formula & space group & system & theory & result & observed \\
\hline
NaC$_{2}$O$_{2}$ & P2$_{1}$/c & - & r2SCAN meta-GGA & electronic dielectric constant 2.72 & - \\
PbSnF$_{6}$ & R-3 & - & r2SCAN meta-GGA & ΔE$_{f}$ -2.69 eV/atom & - \\
ordered Al$_{0.5}$Ga$_{0.5}$F$_{3}$ & R-3 & - & DFT (PBE) & highest Gamma-point phonon wavenumber of the calculated cell 654.1 cm-1 & - \\
fluorite-type AuGa$_{2}$ & - & - & CHGNet 0.3.0 (machine-learned potential) & volume per atom 20.0 Å^3/atom & volume 18.57 Å³/atom (diffraction) \\
ScZn$_{3}$P$_{3}$ & R3m & - & HSE06 hybrid DFT & theoretical smallest valence-to-conduction band separation at the same k-point 1.34 eV & - \\
L12 PdPt$_{3}$ & - & - & DFT (PBEsol) & ρ 19.32 g/cm^3; average nearest-neighbor distance 2.760 Å; a-axis lattice constant 3.903 Å; average distance between Pd and its 12 nearest neighbours 2.760 Å; average distance between Pt and its 12 nearest neighbours 2.760 Å & - \\
cesium auride (CsAu) & Pm-3m & at a pressure of 3 GPa & DFT (PBE) & theoretical minimum vertical band gap 0.913 eV & - \\
Ba$_{2}$SnBrF$_{5}$ & P4mm & - & DD-r2SCANH with spin-orbit coupling & theoretical bandgap 7.06 eV & - \\
2H-cadmium iodide & - & free-standing 2D crystal, number of layers: 2 & PBE+D3(BJ) & cleaving energy 0.23 J/m2 & - \\
scandium aluminate (ScAlO$_{3}$) & R3c & - & PBEsol, of the electrons alone & RI 2.057; birefringence 0.063 & - \\
ZrSeS & P3m1 & - & HSE06 with spin-orbit coupling where it matters & electron band mass 0.66 m_e & - \\
SrVHO2 & P4/mmm & transition: Néel & r2SCAN fit to orders & Curie–Weiss temperature Θ$_{CW}$ from exchange parameters fitted to magnetic orderings -551 K; magnon band width W$_{mag}$ (fit to spin configurations) 179 meV; magnon speed from a fit to the energies of magnetic configurations 67.5 km s⁻¹ & - \\